Simulation summary

Compound & Symmetry & System & Functional & Remark & Result & lab value \\
\hline
Hf$_2$N$_2$Se & P6$_3$/mmc & N-on-Se antisite & DD-RSH-CAM & - & acceptor level (-/0) above E$_v$ 0.01 eV; acceptor level (-/0) below E$_c$ 1.54 eV & - \\
intermetallic Sr$_6$PtBi$_2$ & P$\bar{6}$2m & - & r²SCAN+rVV10 & - & average Bader charge of Sr 1.23 e; average Bader charge of Pt -3.10 e; average Bader charge of Bi -2.13 e & - \\
Im$\bar{3}$m Nb (110)/C2/m In$_2$Si$_2$O$_7$ (110) stack & - & - & r²SCAN+rVV10 & - & minimum distance across the interface d$_{min}$ 2.15 Å; interfacial dipole energy 0.545 eV & - \\
ordered Sc$_{0.75}$In$_{0.25}$N & Pm$\bar{3}$m & uniaxial [111] strain of -3%, laterally clamped & r2SCAN meta-GGA & - & avg. NN distance r$_{NN}$ 2.254 Å; minimum distance from N to its nearest neighbors 2.254 Å; distance from nitrogen to the furthest atom in its first coordination sphere 2.254 Å & - \\
vanadium cobalt nitride (V$_4$Co$_2$N) & Fd$\bar{3}$m & neutral N vacancy defect, N-rich limit & r2SCAN meta-GGA & - & unrelaxed defect formation energy 3.97 eV; variation of the total magnetic moment 3.4 μ_B & - \\
monoclinic zirconia & - & Ti substitutional on Zr neighboring a Mg substitutional on Zr & r2SCAN meta-GGA & - & binding energy of the complex for Mg$_{\mathrm{Zr}}^{×}$ + Ti$_{\mathrm{Zr}}^{×}$ ⇌ (Mg$_{\mathrm{Zr}}$–Ti$_{\mathrm{Zr}}$)$^{×}$ (energy released on pairing) 0.19 eV; binding energy of the complex for Mg$_{\mathrm{Zr}}$′′ + Ti$_{\mathrm{Zr}}^{×}$ ⇌ (Mg$_{\mathrm{Zr}}$–Ti$_{\mathrm{Zr}}$)′′ (energy released on pairing) 0.21 eV; binding energy of the complex for Mg$_{\mathrm{Zr}}$′′ + Ti$_{\mathrm{Zr}}$′ ⇌ (Mg$_{\mathrm{Zr}}$–Ti$_{\mathrm{Zr}}$)′′′ (energy released on pairing) -0.30 eV & - \\
intermetallic Sc$_3$CuIn$_2$ & P4/mmm & - & r2SCAN meta-GGA & - & avg. Bader vol. (Sc) 12.9 Å³; avg. Bader vol. (Cu) 23.1 Å³; avg. Bader vol. (In) 30.8 Å³ & - \\
LuNi2Al3 & P6/mmm & - & r2SCAN meta-GGA & - & worst-axis ρ$_{0λ}$ 19.0 ×10⁻¹⁶ Ω m² & - \\
Sc3ZrTc8 & P3m1 & - & r2SCAN meta-GGA & - & net magnetic moment μ 0.0 μB per atom & - \\
calcium gadolinium oxide (CaGd$_2$O$_4$) & Fd$\bar{3}$m & - & r2SCAN meta-GGA & - & Néel point 0.39 K; mean-field estimate of the ordering temperature 8.1 K; Weiss temperature θ$_W$ -24 K; spin wave (SW) bandwidth W$_{SW}$ 1.2 meV & - \\
silver cobalt sulfide (AgCo$_5$S$_8$) & F$\bar{4}$3m & - & HSE06 hybrid DFT & - & calculated E$_g$ (one spin channel) 1.86 eV & - \\
Sr2YTaO6 & I4/m & - & HSE06 hybrid DFT & - & volume per atom 14 Å³/atom & Sr2YTaO6 (P21/c): volume = 14.04 Å³/atom (293 K, diffraction) \\
36H-silicon carbide & - & - & r2SCAN meta-GGA & - & ΔE$_{hull}$ 0.0 meV per atom; cohesive energy (E$_{coh}$) 6.44 eV/atom; calculated density 3.22 g/cm³ & SiC (P63mc): density = 3.217 g/cm³ (green abrasive grain, 99.5% SiC); SiC (β (cubic), F-43m): cohesive energy = 6.34 eV per atom \\
CaGaAlSe4 & I-4 & - & r²SCAN+rVV10 & - & ΔE$_f$ -1.2 eV/atom & - \\
Rb$_6$Si$_{10}$O$_{23}$ & Amm2 & - & r2SCAN meta-GGA & signs depend on the cell's orientation & d$_{32}$ (SHG) -0.62 pm/V; d$_{33}$ (SHG) 0.47 pm/V; d$_{31}$ (SHG) 0.26 pm/V & - \\
LiP (lithium monophosphide) & P2$_1$/c & - & r2SCAN meta-GGA & - & net magnetic moment μ 0.0 μB per atom & - \\